DFT results

r2SCAN+rVV10 run on BaC2S2O6F6 (C2/c) finished: bulk modulus B = 16 GPa
r2SCAN+rVV10 with HSE06 band edges run on Mg3CdTe4 (P-43m), Te_Cd center, in the growth regime where the defect forms most readily finished: charge-state +3 formation energy (EF at the VB maximum) = 1.39 eV, charge-state +2 formation energy (EF at the VB maximum) = 0.45 eV, charge-state +1 formation energy (EF at the VB maximum) = 0.84 eV, charge-state 0 formation energy (EF at the VB maximum) = 1.66 eV, charge-state -1 formation energy (EF at the VB maximum) = 3.60 eV, charge-state -2 formation energy (EF at the VB maximum) = 5.57 eV
DFT-r2SCAN run on NaCuPS4 (I4/mcm) finished: S quadrupolar coupling constant CQ (absolute value) = 27.7 MHz, highest nuclear quadrupole resonance frequency of sulfur = 14.7 MHz
DFT-r2SCAN run on Fe3Co4Pd3 (P3m1), Cu_Pd center (site 3 of 3), with 11.1% copper (remark: doubtful: differences from other cells or methods may come from unequal k-meshes, smearings or other settings) finished: net μ_spin per cell = 50.01 μ_B
r2SCAN+rVV10 run on C12H10Na2O6P2 (C2/c) finished: Pugh's ductility index (B/G) = 2.46, vl = 4.81 km/s, S-wave velocity VS = 2.47 km/s, average sound velocity = 2.76 km/s, characteristic Debye temperature Θ = 381 K, minimum phonon thermal conductivity = 1.2 W/m·K
DFT-HSE06 run on Cd4TeSe3 (P-43m), V_Te center finished: transition level (2+/0) above Ev = 0.98 eV, transition level (2+/0) below Ec = 0.44 eV
r2SCAN+rVV10 with HSE06 band edges run on orthorhombic Cu2CdGeS4(010)/trigonal Ge2Sb2Te5(0001) interface finished: Ev(film) - Ev(substrate) = -1.11 eV, Ec(film) - Ec(substrate) = 0.258 eV
r2SCAN+rVV10 run on amorphous 50In2O3–28.3Al2O3–10.4Ga2O3–11.3SiO2 (mol%) (remark: a learned potential made the glass) finished: electronic dielectric constant εel = 3.71, static relative permittivity = 13.3
DFT-r2SCAN run on Ho(TeO3)Cl (Pnma), at 300 K finished: lattice thermal conductivity κL = 1.8 W/m·K, phonon thermal conductivity of the isotopically pure crystal = 1.8 W/m·K, lattice contribution to the thermal conductivity with 100 nm grains = 1.5 W/m·K, phonon thermal diffusivity Dph = 1.0 mm²/s, volumetric heat capacity at constant volume = 1.76 MJ/(m³ K), heat-capacity-weighted phonon–phonon linewidth in per cent of frequency = 3.1
r2SCAN+rVV10 run on CdSnGeBr6 (P-31c) finished: Ge quadrupolar coupling constant CQ (absolute value) = 2.78 MHz, highest nuclear quadrupole resonance frequency of germanium = 0.464 MHz, zz component of the Br electric-field-gradient tensor in its principal axis system = -22.4 ×10²¹ V/m², Br quadrupolar asymmetry parameter ηQ = 0.60, Br quadrupolar coupling constant CQ (absolute value) = 167 MHz, highest nuclear quadrupole resonance frequency of bromine = 88.5 MHz
r2SCAN+rVV10 run on In3Ga4P4As3 (R3m) finished: electron effective mass = 0.07 m0
DFT-r2SCAN run on Pt2AgIn (P4/mmm) finished: R at λ = 450 nm = 53 %, R at λ = 550 nm = 57 %, R at λ = 633 nm = 60 %, R at λ = 650 nm = 61 %
vdW-DF-C09 run on Rb2LiBi (Cmcm) (remark: doubtful: the k-points may have missed a band edge, or a crossing of bands) finished: calculated energy band gap = 0.41 eV
DFT-r2SCAN run on RuCo2Rh6 (Immm) finished: calculated energy band gap = 0.00 eV
r2SCAN+U run on LiCr3O8 (C2/m) finished: energy above hull (E_hull) = 0.0 meV/atom, theoretical density = 3.44 g cm⁻³
DFT-r2SCAN run on BaBPO5 (barium borophosphate) (P3221), absolute temperature 300 K finished: frequency ω at which the normalized cumulative κL reaches 50% = 59 cm^-1, frequency ω at which the normalized cumulative κL reaches 90% = 582 cm^-1
rVV10 run on rock-salt barium monoxide (remark: without LO-TO splitting) finished: top zone-centre optical mode = 114 cm^-1 [measured: highest zone-centre phonon 146 cm⁻¹ (infrared TO mode)]
DFT-r2SCAN run on Nb6SnSb (Amm2) finished: interband contribution to ε2 at 0.5 eV = 75, interband contribution to ε2 at 0.75 eV = 59, interband contribution to ε2 at 1 eV = 47, interband contribution to ε2 at 1.25 eV = 37, interband contribution to ε2 at 1.5 eV = 37, interband contribution to ε2 at 2 eV = 25
r2SCAN+rVV10 run on C11H12ClF3N2O2RuS (P-1) finished: average Cl Bader charge = -0.60 e, average F Bader charge = -0.68 e
PBEsol+DMFT run on ZrTiPd (P4/nmm), (001) in-plane biaxial strain of -1.6% finished: maximum long-time d-shell magnetic moment in the paramagnetic phase = 0.142 μ_B, largest equal-time local magnetic moment of any d shell = 1.662 μ_B, quasiparticle mass renormalisation = 1.078
DFT-PBEsol run on In2Ga2As3Sb (P3m1) finished: mean atomic volume = 26.9 Å3/atom
DFT-r2SCAN run on Nb3AlC2 (P63/mmc) finished: TCR at 300 K = 0.46 % per K, resistivity ρ at T = 77 K = 5.2 μΩ-cm, 8 nm wire resistivity at 300 K along the best of three axes = 81 μΩ-cm, current-weighted MFP at 300 K = 6.3 nm, Drude relaxation time at 300 K = 15 fs, electronic contribution to the thermal conductivity at 300 K (Wiedemann–Franz law) = 13 W/m·K
DFT-PBEsol run on AgZn5Ga4 (R-3m) finished: lowest optical-branch frequency at the BZ center (negative for an imaginary mode) = 33.11 cm^-1
DFT-r2SCAN run on amorphous P2Si2O9/Ge gate stack (remark: a learned potential made the glass; this method failed its lab check) finished: density ρ of the insulating film = 2.057 g cm⁻³, electronic contribution to the insulator's dielectric constant = 2.039
DFT-r2SCAN run on CaGdPd4In2 (P-6m2) finished: In 5s orbital occupancy per atom = 1.3, occupied In 5s band centre relative to EF = -5.85 eV, In 5p orbital occupancy per atom = 2.1, occupied In 5p band centre relative to EF = -2.75 eV
r2SCAN+D3(BJ) run on MoSbBi (I4/mmm), at 4 GPa (remark: doubtful) finished: D(E) averaged from about 0.2 eV below to about 0.2 eV above EF = 0.529 states/eV per atom
r2SCAN+rVV10 run on La6P2Te3S(11-2) surface (C2/m), outermost layer 3 La, subsurface P2Te3S finished: average surface stress (fxx + fyy)/2 (positive in tension) = 1.0 N/m
DFT-PBEsol run on Ba2LaAs2Cl (P-3m1) finished: total magnetic moment per atom = 0.00 μB per atom
DFT-r2SCAN run on Sc3Co2Zn9 (Immm) finished: average Sc Bader charge = 1.55 e, average Co Bader charge = -0.47 e, average Zn Bader charge = -0.41 e
PET-MAD-S 1.6 (machine-learned potential) run on InPbSb (P63mc) finished: mean atomic volume = 31.8 Å3/atom
DFT-r2SCAN run on Mg4Ir2GaSi (P-6m2) finished: ΔEf = -0.56 eV per atom
DFT-PBEsol run on TiV2Mo (Immm) finished: lowest optical-branch frequency at the BZ center (negative for an imaginary mode) = 184.8 cm^-1